Ti2SiAs3 [#115] / r²SCAN / formation energy per atom -0.67 eV per atom
a-Hf0.55Si0.45O2 / r²SCAN+rVV10 (remark: a learned potential made the glass) / density 5.913 g cm⁻³ / modulus of elasticity 95.052 GPa / average cation CN 5.095 / average nearest-neighbor bond length 1.926 Å / energy of formation -3.330 eV per atom
Li6SrCa3P2N8 [#164] / r²SCAN / total magnetic moment per atom 0.00 μ_B/atom
Ca6AgIn [#139] / r²SCAN (remark: metallic, and in good metals electrons carry most of the heat) / B/G 1.70 / longitudinal acoustic velocity 3.96 km/s / transverse sound velocity 2.28 km/s / mean acoustic wave velocity 2.53 km/s / Debye temperature (ΘD) 230 K / glass limit of κ_lat 0.44 W/m·K
Ca3Au4Sn [#166] / r²SCAN / lightness (L*) 85 / CIELAB a* -3 / CIELAB yellow-blue coordinate b* 4 / C*ab 4
ScTi3Ga3 [#176] / r²SCAN / cell volume per atom 16.8 A^3/atom
Sc3Cu4Si4 [Immm] / r²SCAN (remark: metallic, and in good metals electrons carry most of the heat) / carrier thermal conductivity at 300 K according to the Wiedemann–Franz law 44 W/m·K / B/G 1.44 / longitudinal acoustic velocity 6.98 km/s / transverse sound velocity 4.19 km/s / mean acoustic wave velocity 4.64 km/s / Debye temperature (ΘD) 561 K / glass limit of κ_lat 1.4 W/m·K
Mg5Au3In [P63/mcm] / r²SCAN / lightness (L*) 92 / CIELAB a* -1 / CIELAB yellow-blue coordinate b* 4 / C*ab 4
MnCoAl [#107] / GGA-PBEsol / lowest q = 0 optical phonon frequency ν_opt (minus sign if imaginary) 237.5 cm⁻¹
CuAlSnSe4 [#82] / r²SCAN / high-frequency dielectric constant ε∞ (r2SCAN) 8.24
KNb3O8 [#63], Nb monovacancy, Wyckoff 4c, x = 0, y = 0.76, z = 0.25 / r²SCAN with HSE06 band edges / acceptor ionization energy (0/−) 1.33 eV / (0/−) level's depth below the conduction band minimum 2.79 eV / (−/2−) level relative to the valence band maximum 2.59 eV / (−/2−) level's depth below the conduction band minimum 1.53 eV
CuCd2ScTe4 [#121], cell parameters taken from CuCd2GaTe4 / GGA-PBEsol / C33 65.67 GPa / C44 11.56 GPa / Poisson's ratio (Hill) 0.429 / aggregate compressional wave velocity VP 3.444 km/s / speed of sound (shear waves, polycrystal) 1.214 km/s / Debye temperature from elastic wave velocities 131.9 K
CBrN [#129] / vdW-DF3-opt1 (remark: without LO-TO splitting) / top zone-centre optical mode 2204 cm⁻¹; vs experimental value: CBrN (Pmmn): highest zone-centre phonon 2190 cm⁻¹ (polycrystal, 78 K, Raman)
Zr3Ru2Cu [#123] / r²SCAN / Ru-site Vzz -0.14 ×10²¹ V/m² / asymmetry parameter of the electric field gradient at Ru 0.00 / unsigned quadrupole coupling constant (QCC) of Ru 1.56 MHz / highest zero-field quadrupole resonance frequency of the Ru nuclei 0.469 MHz / Cu-site Vzz 1.05 ×10²¹ V/m² / asymmetry parameter of the electric field gradient at Cu 0.00
Ti6Fe5Ir [#65] / r²SCAN / D(EF) 0.48 per eV per atom
CdTi2Mo [#123] / WC / formation energy per atom -0.15 eV per atom
MnPd2Au6 [#12] / r²SCAN / normalized volume derivative of the magnetic moment, (V/M)(dM/dV) 0.19 / bulk modulus −V(∂P/∂V) 154 GPa
Sr2Cu(OH)6 [P21/c] / r²SCAN+U / E_hull 0.0 meV/atom / density 3.98 g cm⁻³
YMgAlS4 [#74] / r²SCAN shifted to the HSE06 gap / real part of the refractive index for E ∥ a at 589 nm 2.40 / RI at 589 nm (along b) 2.41 / refractive index nc at 589 nm 2.39
SrCa2BiN [#123] / r²SCAN+rVV10 / one-dimensional rms displacement of Sr atoms at 0 K 0.042 Å / one-dimensional rms displacement of Ca atoms at 0 K 0.054 Å / one-dimensional rms displacement of Bi atoms at 0 K 0.035 Å / one-dimensional rms displacement of N atoms at 0 K 0.061 Å
GaGeSb [R-3m] / MACE-MPA-0 (machine-learned potential) / lowest q = 0 optical phonon frequency ν_opt (minus sign if imaginary) 32.20 cm⁻¹
Zr6O2N [Pnnm] / r²SCAN / imaginary part of the interband dielectric function at 3 eV 13 / imaginary part of the interband dielectric function at 5 eV 8.5
Ga(SO4)F [#2], T/K = 300 / r²SCAN / 3rd-order/2nd-order force ratio in percent for thermal displacements with classical statistics 12 / percentage share of four-phonon interactions in the scattering of heat-conducting phonons 20 / 100 × κC/(κP + κC) 6
Hf2TiGeC4 [P3m1] / B3LYP / theoretical Eg (direct) 2.451 eV
Zr3PtPdNiCd3 [#189] / TM (remark: doubtful: it includes the strain energy of another functional's geometry) / formation energy per atom -0.44 eV per atom
Sn2Se3 [#9] / r²SCAN+rVV10 / mean Sn Bader volume 23.8 Å3 / mean Se Bader volume 36.3 Å3
CuCo3O7 [#2] / r²SCAN / formation energy per atom -1.01 eV per atom
Na3Cd4F12 [#204] / r²SCAN / formation energy per atom -2.46 eV per atom
KNO3-III / LDA / formation energy per atom -1.36 eV per atom; vs experimental value: KNO3 (Pnma): formation enthalpy -493 kJ/mol (298 K)
γ′-Cu3Al(100) on cubic GaAs(110) / r²SCAN+rVV10 / shortest interatomic distance across the interface 2.38 Å / dipole potential step across the interface 0.44 eV
layered LiVO2 [R-3m] / HSE06+D3 / a-axis length 2.877 Å / cell parameter along the c axis 14.215 Å; vs experimental value: a = 2.83, c = 14.87 Å (O3)
Sr2Mg7 [#166] / r²SCAN / cell volume per atom 29.1 A^3/atom